DFT results

HgZn2Te3 (P3m1) by Stillinger-Weber (force field) -> lowest optical phonon at the zone centre (negative if imaginary) 37.43 cm⁻¹
Sc5Ni4Ge4Si2 (Immm) by r²SCAN -> formation energy -0.81 eV/atom
Sr2Pt3CuSb4 (P-4m2) by r²SCAN -> field gradient Vzz (Sr) 1.44 ×10²¹ V/m², field gradient's asymmetry (Sr) 0.89, quadrupole coupling size (Sr) 10.6 MHz, highest NQR line (Sr) 1.65 MHz, field gradient Vzz (Cu) -0.93 ×10²¹ V/m², field gradient's asymmetry (Cu) 0.00
Mg6NiPtPd4 (I4/mmm), +0.8% uniaxial strain along [001] by AM05 -> theoretical band gap 0.00 eV
PdCu4 (Cmmm) by r²SCAN -> volume 12.2 Å³/atom; vs lab value: PdCu4 (P42/m): volume 12.44 Å³/atom (diffraction)
Cs2MgCd2Te4 (C2/m) by r2SCAN with spin–orbit coupling -> valence spin splitting 0.00 meV, valence spin splitting coefficient α 0.00 eV Å, conduction spin splitting 0.00 meV, conduction spin splitting coefficient α 0.00 eV Å
InTaO4 (C2/m), at 600 K by r²SCAN -> frequency below which heat is carried (50%) 56 cm-1, frequency below which heat is carried (90%) 297 cm-1
CoSi2 (C2/m) by PBEsol -> volume 12.4 Å³/atom; vs lab value: CoSi2 (Fm-3m): volume 12.87 Å³/atom (diffraction)
Sr2Cu3AuSb4 (P-4m2) by r²SCAN -> mean Bader charge (Sr) 1.44 e, mean Bader charge (Cu) -0.12 e, mean Bader charge (Au) -0.74 e, mean Bader charge (Sb) -0.45 e
Cu2GaBSe4 (I-4) by r²SCAN -> distance to the next valence band 0.06 eV
Sr3Rh7Sn2 (R-3m) by r²SCAN -> permittivity at 633 nm (ε1) -8.4, permittivity at 633 nm (ε2) 20
zinc-blende GaAs, conduction electrons by r2SCAN with spin–orbit coupling -> highest power factor over relaxation time (with a coefficient of at least 100 microvolt per K, 300 K) 0.87 ×10¹⁰ W/(m K² s)
(10-14)-oriented Ag3As2O6 surface (P63/mcm) by r²SCAN -> surface energy 0.25 J/m2
CuInGeSe4 (I-4), In-on-Cu antisite (InCu), in the growth that favours it most by r2SCAN+rVV10 with HSE06 band edges (remark: further charges may be stable) -> formation energy with Fermi level in mid gap 1.38 eV
Cs3CdH5 (I4/mcm), free holes by r2SCAN with spin–orbit coupling -> highest power factor over relaxation time (300 K) 3.7 ×10¹⁰ W/(m K² s), highest power factor over relaxation time (600 K) 9.9 ×10¹⁰ W/(m K² s), highest power factor over relaxation time (900 K) 15 ×10¹⁰ W/(m K² s)
Fe2InGe (Fm-3m) by SevenNet-0 (machine-learned potential) (remark: not the ground state; without LO-TO splitting) -> highest zone-center phonon frequency 171 cm-1
Ba4RhO (P2/m) by r2SCAN+rVV10 -> volume 37.9 Å³/atom
(100)-oriented SrPbTi2O6 surface (I4mm) by r2SCAN+rVV10 -> surface energy 1.41 J/m2
V2Mn3Ga (Cmmm) by r²SCAN -> shear modulus 76.7 GPa, Young's modulus 181 GPa, Poisson ratio 0.18, density 6.80 g/cm³, hydrostatic bulk modulus 95.4 GPa, universal anisotropy index 0.77
ZrNI on MoTeSe by r2SCAN+rVV10 with HSE06 band edges -> electron barrier from the lower sheet into the upper -0.0559 eV
K2PtF6 (P-3m1) by PBEsol -> formation energy -2.16 eV/atom; vs lab value: formation enthalpy -2055 kJ/mol (at 298 K, by solution calorimetry)
MgMnPt4Ga2 (C2/m) by r²SCAN (remark: elastically unstable) -> elastic constant (C44) 20.9 GPa, elastic constant (C55) 87.6 GPa, elastic constant (C66) 35.5 GPa, elastic constant (C15) -20.7 GPa, elastic constant (C25) -9.4 GPa, elastic constant (C35) -6.8 GPa
V6CoAu (Pm-3) by r²SCAN -> formation energy -0.09 eV/atom
NiPd2As2 (Ibam) by r²SCAN -> reflectance (450 nm) 58 %, reflectance (550 nm) 59 %, reflectance (633 nm) 61 %, reflectance (650 nm) 61 %
CdUBr6 (C2/m) by r2SCAN+rVV10 -> mean Bader basin volume (Cd) 17.0 Å³, mean Bader basin volume (U) 19.9 Å³, mean Bader basin volume (Br) 38.3 Å³
Ni3Cu (P63/mmc) by r²SCAN -> states at the Fermi level 0.76 per eV per atom
P63/mcm Ta5N6(10-12) on Cmcm VB(111) by r2SCAN+rVV10 -> work of separation 4.08 J/m², shortest distance across 1.99 Å, contact potential -1.30 eV
AgAlO2 (P63/mmc), holes by HSE06 with spin–orbit coupling -> Seebeck coefficient at 600 K (doping 1e+18 per cm³) 861 μV/K, Seebeck coefficient at 600 K (doping 1e+19 per cm³) 663 μV/K, Seebeck coefficient at 600 K (doping 1e+20 per cm³) 464 μV/K, Seebeck coefficient at 600 K (doping 1e+21 per cm³) 264 μV/K
TiVMoSnS8 (P2/m) by r2SCAN+D3(BJ) -> formation energy -0.93 eV/atom
Nb6RhPd (Pm-3) by r²SCAN -> reflectance (450 nm) 66 %, reflectance (550 nm) 67 %, reflectance (633 nm) 66 %, reflectance (650 nm) 67 %
LaAuZn2Ge (I4mm) by r²SCAN -> lattice constant a 4.260 Å, lattice constant c 11.11 Å
HfTiMoPd (F-43m) by PBEsol -> lowest optical phonon at the zone centre (negative if imaginary) 162.3 cm⁻¹, electron-phonon coupling constant λ 0.111, electrons' mean free path at 300 K 16.68 nm